Computed values

r2SCAN+SOC run on orthorhombic niobium nickel telluride (NbNiTe5) (Cmcm, No. 63), holes (remark: The undoped crystal's own electrons and holes change the coefficient by 10 μV/K or more up to 10²¹ per cm³ at 300 K, up to 10²¹ at 600 K and up to 10²¹ at 900 K, and the second set's often at heavier doping and lower temperature too. Those values, of which some even have their sign reversed, hang on the overlap, and on giving electrons and holes the same relaxation time. r2SCAN can close a real gap. HSE06 gives these bands no gap) finished: thermopower S with 1e+18 carriers/cm³ at 900 K = -2 μV/K, thermopower S with 1e+19 carriers/cm³ at 900 K = -2 μV/K, thermopower S with 1e+20 carriers/cm³ at 900 K = -2 μV/K, thermopower S with 1e+21 carriers/cm³ at 900 K = 0 μV/K
PET-MAD-S 1.6 (machine-learned potential) run on monoclinic Cs2GeS3 (C2/m, No. 12) finished: formation energy from the elements = -1.2 eV atom⁻¹
DFT-r2SCAN run on hexagonal terbium rhenium carbide (Tb12Re5C15) (P-62m, No. 189) finished: Tb 5d partial density of states at the Fermi level per eV per Tb atom = 0.37, Re 5d partial density of states at the Fermi level per eV per Re atom = 0.32, C 2p partial density of states at the Fermi level per eV per C atom = 0.098
r2SCAN+rVV10 run on monoclinic rubidium actinium neptunium selenide (Rb2AcNpSe4) (P2/m, No. 10) finished: actinium electric field gradient (Vzz) = 12.4 ×10²¹ V/m², electric field gradient asymmetry η at the actinium nucleus = 0.43
DFT-r2SCAN run on trigonal tantalum vanadium gallium carbide (TaVGaC) (P-3m1, No. 164) finished: mean Ta Bader volume = 13.6 Å3, mean V Bader volume = 9.6 Å3, mean Ga Bader volume = 18.2 Å3, mean C Bader volume = 10.8 Å3
r2SCAN+rVV10 run on orthorhombic francium vanadium selenide (Fr2VSe3) (Cmcm, No. 63) finished: per-atom electron population of the occupied V(3d) states = 3.7, V 3d-band center vs. VBM (occupied states) = -1.76 eV, per-atom electron population of the occupied Se(4p) states = 4.8, Se 4p-band center vs. VBM (occupied states) = -2.07 eV
rev-vdW-DF2 run on monoclinic strontium magnesium bismuth oxide (SrMgBi4O8) (Cm, No. 8) finished: effective mass of electrons = 0.59 mₑ
DFT-r2SCAN run on tetragonal ordered Ni3Ge0.75Si0.25 (P4/mmm, No. 123) finished: shear modulus G = 100 GPa, elastic modulus = 261 GPa, ν = 0.30, density = 9.08 g/cm^3, bulk modulus (K) = 221 GPa, A^U = 0.42
DFT-r2SCAN run on cubic titanium tantalum carbide (Ti3TaC4) (Pm-3m, No. 221) finished: absorptive part of the interband relative permittivity at 3 eV = 18, absorptive part of the interband relative permittivity at 5 eV = 11
DFT-r2SCAN run on rhombohedral lanthanum iridium oxide (La6IrO12) (R-3, No. 148), at T = 600 K finished: a-axis lattice thermal conductivity = 2.1 W/m·K, κ_lat (b axis) = 2.1 W/m·K, κ_lat (c axis) = 2.5 W/m·K
DFT-HSE06 run on rhombohedral ordered Rb0.5K0.5ClF6 (R-3, No. 148), biaxial ε∥ = -1%, (11-20) plane finished: computed direct band gap = 4.641 eV
DFT-r2SCAN run on orthorhombic zirconium tantalum boride (ZrTa2B4) (Immm, No. 71), (001) slab, slab: large finished: r²SCAN adsorption energy of F = -2.577 eV
r2SCAN+rVV10 run on LiTlHPO3 (C2) finished: hydrogen electric field gradient (Vzz) = 1.64 ×10²¹ V/m², electric field gradient asymmetry η at the hydrogen nucleus = 0.01, H quadrupolar coupling constant CQ (absolute value) = 0.113 MHz, frequency of the uppermost H NQR line = 0.085 MHz, phosphorus electric field gradient (Vzz) = 0.45 ×10²¹ V/m², electric field gradient asymmetry η at the phosphorus nucleus = 0.37
DFT-r2SCAN run on IrTl/a-HfSiO4 interface (remark: a learned potential made the glass; this method failed a lab check: effective work function on HfO₂) finished: effective work function (EWF) = 3.98 eV
DFT-r2SCAN run on orthorhombic barium zinc oxide (BaZn2O3) (Pna21, No. 33) finished: electronic part of the relative permittivity (εel) = 4.00, lowest optical phonon frequency at Γ = 35 cm⁻¹, highest zone-centre phonon wavenumber with the longitudinal-optical (LO) correction = 593 cm⁻¹
DFT-PBEsol run on indium vanadate-I finished: computed width of the largest electronic gap close to EF = 2.942 eV, computed highest occupied to lowest unoccupied eigenvalue gap = 2.942 eV
r2SCAN shifted to the HSE06 gap run on hexagonal Ba6AmCl2F12 (P-6, No. 174) finished: static index of refraction (electronic only) = 1.64, electronic part of the relative permittivity (εel) = 2.68, refractive index n (λ = 589 nm) = 1.66, double refraction at long wavelengths = 0.010, birefringence at 589 nm = 0.013, absorption threshold for vertical transitions at α = 1 μm⁻¹ = 3.74 eV
DFT-r2SCAN run on (013)-oriented orthorhombic hexavanadium tridecaoxide surface (Fmmm, No. 69), outermost layer O, subsurface O and O finished: work function Φ = 5.8 eV
r2SCAN+rVV10 shifted to the HSE06 gap run on rhombohedral KAtBr2 (R-3m, No. 166) finished: static index of refraction (electronic only) = 1.82, electronic part of the relative permittivity (εel) = 3.31, refractive index n (λ = 589 nm) = 1.90, double refraction at long wavelengths = 0.641, birefringence at 589 nm = 0.784, absorption threshold for vertical transitions at α = 1 μm⁻¹ = 3.12 eV
HSE06+SOC run on CaMg2F6 (C2/m), holes (remark: The holes are so heavy that they may hop rather than move in bands, which the calculation assumes) finished: thermopower S with 1e+18 carriers/cm³ at 900 K = 937 μV/K, thermopower S with 1e+19 carriers/cm³ at 900 K = 739 μV/K, thermopower S with 1e+20 carriers/cm³ at 900 K = 541 μV/K, thermopower S with 1e+21 carriers/cm³ at 900 K = 343 μV/K
DFT-HSE06 run on monoclinic Fe3V(PO4)4 (Pm, No. 6) finished: largest absolute integrated magnetization in any Fe atomic sphere = 4.01 μB, largest absolute integrated magnetization in any V atomic sphere = 1.50 μB
DFT-r2SCAN run on hexagonal close-packed ruthenium, uniaxially strained by +3% along [11-20] finished: mean atomic volume = 14 Å3/atom; vs lab value: unstrained Ru (P63/mmc): volume = 13.55 Å³/atom (diffraction)
r2SCAN+rVV10 run on orthorhombic strontium manganese arsenide (Sr3MnAs3) (Pnma, No. 62), at T = 300 K (remark: metallic, and in good metals electrons carry most of the heat; the lattice part leaves out scattering by electrons, so may be too high) finished: κph = 1.5 W/m·K, lattice thermal conductivity κ_pure of isotopically pure material = 1.5 W/m·K, lattice thermal conductivity of a polycrystal with 100 nm grains = 1.2 W/m·K, lattice component of thermal diffusivity = 1.0 mm²/s, CV = 1.44 MJ/(m³ K), heat-capacity-weighted anharmonic linewidth (% of frequency) = 1.6
RPA@PBEsol run on ε-tricobalt nitride, spin polarization neglected (remark: doubtful: it includes the strain energy of another functional's geometry) finished: E − E(FM start) = 52.86 meV per Co atom
r2SCAN+rVV10 run on monoclinic cesium protactinium neptunium telluride (Cs3PaNp2Te6) (C2/m, No. 12) finished: spontaneous magnetization = 0.24 T, Fermi-level spin polarization = 99 %
DFT-r2SCAN run on CaAg3Al2 (Cmmm) finished: ρλ along the worst axis = 17.5 ×10⁻¹⁶ Ω m²
r2SCAN+U run on ZnNiPuO6 (C2/c) finished: computed lowest direct bandgap = 0.89 eV, computed band gap including spin-orbit coupling = 0.79 eV
DFT-PBEsol run on monoclinic ordered Mg0.5Zn0.5BeSe1.5S0.5 (Cm, No. 8) finished: reciprocal of the direction-averaged inverse hole effective mass = 0.400 mₑ, VRH shear modulus G = 32.31 GPa, VRH Young's modulus = 83.83 GPa, ω_max(Γ) of the simulation cell = 522.6 cm⁻¹, mixing enthalpy with respect to P-42m MgBe2ZnSe4 and P-42m MgBe2ZnS4 = 7.001 meV per atom, Poisson's ratio (Voigt–Reuss–Hill average) = 0.297
MACE-MPA-0 (machine-learned potential) run on orthorhombic beryllium mercury manganese telluride (BeHgMnTe3) (Imm2, No. 44) (remark: not the ground state) finished: formation energy from the elements = -0.2 eV atom⁻¹
r2SCAN+U run on monoclinic sodium tungsten fluoride (Na2WF7) (C2/c, No. 15) finished: b-axis hole effective mass = 46 mₑ
r2SCAN+SOC run on HfZrTiNi2Pd2As4 (Pm) (remark: The undoped crystal's own electrons and holes change the coefficient by 10 μV/K or more up to 10²⁰ per cm³ at 300 K, up to 10²¹ at 600 K and up to 10²¹ at 900 K, and the second set's often at heavier doping and lower temperature too. Those values, of which some even have their sign reversed, hang on the overlap, and on giving electrons and holes the same relaxation time. r2SCAN can close a real gap. HSE06 gives these bands no gap) finished: intrinsic conductivity per unit relaxation time (σ/τ) along the best-conducting principal axis at T = 300 K = 20 ×10¹⁸ per Ω m s, intrinsic conductivity per unit relaxation time (σ/τ) along the best-conducting principal axis at T = 600 K = 26 ×10¹⁸ per Ω m s, intrinsic conductivity per unit relaxation time (σ/τ) along the best-conducting principal axis at T = 900 K = 33 ×10¹⁸ per Ω m s, undoped electrical conductivity over relaxation time along the second principal axis at 300 K = 11 ×10¹⁸ per Ω m s, undoped electrical conductivity over relaxation time along the second principal axis at 600 K = 16 ×10¹⁸ per Ω m s, undoped electrical conductivity over relaxation time along the second principal axis at 900 K = 20 ×10¹⁸ per Ω m s
HSE06+BSE run on tetragonal ordered CsO4I0.5Br0.5 (I-4m2, No. 119) finished: Eb^exc of the direct-exciton ground state = 3.271 eV, lowest bright exciton energy = 2.946 eV